Simulation summary

r2SCAN meta-GGA run on Lu2ReAl3 (P63/mmc) finished: mean atomic volume = 18.6 Å³ per atom
r2SCAN meta-GGA run on Ge4Ir4LaSr (No. 123) finished: bulk modulus = 122 GPa
r2SCAN meta-GGA run on InMgTm (No. 189) (remark: metallic, and in good metals electrons carry most of the heat) finished: electronic thermal conductivity from the Wiedemann–Franz law at room temperature = 27 W m-1 K-1, B/G = 1.32, longitudinal elastic wave velocity (vl) = 4.19 km/s, transverse sound velocity = 2.57 km/s, average sound speed v_avg = 2.84 km/s, Debye temperature = 291 K, minimum lattice contribution to the thermal conductivity = 0.62 W m-1 K-1
r2SCAN meta-GGA run on CdHfTeO6 (P-31c) finished: ΔE_hull = 45 meV atom⁻¹, cohesive energy per atom = 4.99 eV/atom, ρ = 7.28 g cm⁻³, spin-orbit-corrected formation energy per atom = -2.009 eV/atom
DFT (PBEsol) run on scandium dioxide (ScO2) (No. 12), (001)-plane biaxial strain: -2.4% finished: calculated energy gap = 3.25 eV
r2SCAN meta-GGA run on BrF4SiY(103) surface (No. 11) finished: surface energy per unit area = 0.18 J m⁻²
r2SCAN meta-GGA run on IrPd3Al4 (P4/mmm) finished: mean Ir Bader volume = 24.3 Å^3, mean Pd Bader volume = 21.4 Å^3, mean Al Bader volume = 5.9 Å^3
r2SCAN+rVV10 run on Ge45Te50Se5 glass (at.%) (remark: a learned potential made the glass; this method failed its lab check; its conductivities tend to be low) finished: thermal conductivity (Allen-Feldman, 600 K) = 0.176 W m-1 K-1
r2SCAN meta-GGA run on NbSiY (No. 139) finished: rigidity modulus = 41.2 GPa, modulus of elasticity in tension = 110 GPa, Poisson's ratio = 0.33, ρ = 5.61 g cm⁻³, modulus of hydrostatic compression = 106 GPa, elastic anisotropy (universal index) = 15
r2SCAN meta-GGA run on CaAuSn (Imm2) finished: resistivity ρ at 300 K = 35.0 micro-ohm cm
r2SCAN meta-GGA run on Ga4Sr3Zn7 (No. 12) finished: average partial charge on strontium by Bader partitioning = 1.32 e, average partial charge on zinc by Bader partitioning = -0.26 e, average partial charge on gallium by Bader partitioning = -0.53 e
r2SCAN meta-GGA run on Hg3AsCl3 (Pm) finished: E_f = -0.54 eV/atom
r2SCAN+rVV10 run on C13H17BrO5S (P21) finished: magnitude of e²qQ/h at the Br site = 480 MHz, highest zero-field quadrupole resonance frequency of the Br nuclei = 240 MHz
HSE06 hybrid DFT run on Nb4Ru5Zn(110) surface (No. 123), 8.9 Å thick film finished: calculated energy gap = 0.00 eV
r2SCAN meta-GGA run on Ba3O7Sr4 (No. 71) finished: elastic tensor component C11 = 144 GPa, elastic tensor component C12 = 47.9 GPa, elastic tensor component C13 = 55.0 GPa, elastic tensor component C22 = 152 GPa, elastic tensor component C23 = 48.6 GPa, elastic tensor component C33 = 144 GPa
DFT (PBEsol) run on strontium monogermanide (SrGe), (001) slab, approximately 10 Å thick, with Y on the outermost Sr sites finished: nearest-neighbor distance averaged over all atoms = 2.849 Å, thickness d from the bottommost to the topmost atom = 8.441 Å, minimum distance d_min from a substitution site to any atom in the rest of the slab = 3.006 Å
r2SCAN meta-GGA run on Zr6Nb2O17 (C2) finished: calculated energy gap = 3.38 eV
r2SCAN meta-GGA run on Al4MnRu3 (No. 139) finished: D(EF) = 0.28 per eV per atom
HSE06 hybrid DFT run on Co2Si (Fm-3m), on the lattice of Ir2Si finished: total magnetic moment per atom = 1.14 μB per atom
r2SCAN meta-GGA run on Ca3UO6 (P21/c) finished: mean atomic volume = 14.1 Å³ per atom [lab value: Ca3UO6 (P21): volume = 14.16 Å³/atom (diffraction)]
r2SCAN meta-GGA run on Hf3Sc (No. 25) finished: mean Sc Bader volume = 13.2 Å^3, mean Hf Bader volume = 25.8 Å^3
r2SCAN meta-GGA run on CFe3Ge (No. 63) finished: occupation n_3d per Fe atom = 6.7, occupied Fe 3d band centre relative to EF = -2.89 eV, occupation n_4s per Ge atom = 1.4, occupied Ge 4s band centre relative to EF = -10.07 eV, occupation n_4p per Ge atom = 3.1, occupied Ge 4p band centre relative to EF = -4.58 eV
r2SCAN meta-GGA run on AsSeTi (No. 71) finished: elastic tensor component C11 = 175 GPa, elastic tensor component C12 = 30.5 GPa, elastic tensor component C13 = 77.3 GPa, elastic tensor component C22 = 275 GPa, elastic tensor component C23 = 46.3 GPa, elastic tensor component C33 = 177 GPa
r2SCAN+rVV10 run on Br4Cs2I2Pu (No. 139) finished: effective mass of electrons in the (001) plane = 30 m₀, electron effective mass along [001] = 20 m₀